SbTeI in C2/m; hybrid DFT (HSE06); unit-cell parameter a: 14.777 angstrom; length of lattice vector b: 4.272 angstrom; length of lattice vector c: 9.720 angstrom; interaxial angle β: 131.27 °; vs experiment: a = 13.698, b = 4.229, c = 9.191 Å (monoclinic, single crystal, single-crystal XRD, on the paper's own axes)
Ca2In17 in R-3m; DFT (r2SCAN); CIELAB lightness L*: 92; CIELAB red-green coordinate a*: 0.00; CIELAB yellow-blue coordinate b*: 1; CIELAB chroma C*: 1
FeSbSe in P2_1/c; DFT (r2SCAN); first moment of the normalized iron partial phonon density of states: 261 cm⁻¹; first moment of the normalized antimony partial phonon density of states: 145 cm⁻¹; first moment of the normalized selenium partial phonon density of states: 197 cm⁻¹
LaMoFe11 in Imm2; DFT (r2SCAN); spontaneous magnetization: 1.72 T; spin polarization at the Fermi level: -8 %
EuAlTeO6 in P312; DFT (r2SCAN); net spin moment: 0.67 μB/atom
CaV4CoInSi in Pmma; DFT (r2SCAN); net spin moment: 0.02 μB/atom
alpha-quartz SiO2 in P3221, C on O's site next to Hf on Si's site; PBE0 (remark: C_O–Hf_Si(-1) has rearranged away from the named sites); pairing energy (C_{O}′ + Hf_{Si}× → (C_{O}-Hf_{Si})′, positive means attraction): 0.55 eV
C20H14N4 in P-1, pressure: 3 GPa; r2SCAN+D3(BJ); reciprocal of the direction-averaged inverse hole effective mass: 1.552 m_e
C15H13NO2 in P-1; r2SCAN+rVV10; heat of formation: -0.04 eV per atom
Sc3Fe7Ga2 in C2/m, neutral Fe monovacancy (7-fold site), 36 atoms per supercell; DFT (r2SCAN); D(E) averaged from about 0.4 eV below to about 0.4 eV above EF: 0.643 states/eV per atom; spin polarisation of the electronic states near the Fermi level: -33.97 %; total magnetic moment per cell: 38.95 μ_B; largest atomic spin magnetic moment: 2.709 μ_B
Ag3TcI2Cl6 in C2/m; r2SCAN+rVV10; magnetic moment on the technetium atom: 1.84 μ_B; magnetic moment on the iodine atom: -0.08 μ_B
BaCrSe2F in P2_1/m, at a temperature of 600 K; DFT (r2SCAN); median mean free path of heat-carrying phonons: 9.1 nm; median group speed of heat-conducting phonon modes: 2.0 km/s; median relaxation time τ of the heat carriers: 4.1 ps
chromium arsenide (CrAs) in P6_3/mmc; DFT (r2SCAN); shear modulus G: 67.0 GPa; modulus of elasticity: 165 GPa; Poisson's ratio σ: 0.23; density ρ: 6.31 g/cm3; bulk modulus: 102 GPa; universal anisotropy: 0.57; vs experiment: CrAs (B31 (MnP type), Pnma): density 6.81 g/cm³
TiPd2In in Fm-3m; PET-OMat-S (machine-learned potential); softest optical mode frequency at q = 0 (negative if unstable): 78.08 cm⁻¹
Mo5O14Cl2 in Cm; HSE06+D3 (remark: near a switch in D3); Heyd–Scuseria–Ernzerhof (HSE06) bulk modulus B: 42 GPa; shear modulus calculated with the HSE06 hybrid functional: 32 GPa; Young's modulus calculated with HSE06: 77 GPa
Mg2BeZn2Te5 in I-4m2, [110] axis strained by -2.4%, remaining dimensions unchanged; MS0; theoretical direct band gap: 2.303 eV